PBEsol gives zinc-blende magnesium selenide a V/N of 26.2 Å^3/atom. HSE06 predicts that CsCl-type common salt has a calculated smallest direct gap of 5.99 eV and a calculated band gap including spin-orbit coupling of 5.43 eV. In experiments on NaCl (Fm-3m), the band gap is 8.5 eV. In experiments on NaCl (rock salt, Fm-3m), the band gap is 8.75 eV (mostly low-temperature values).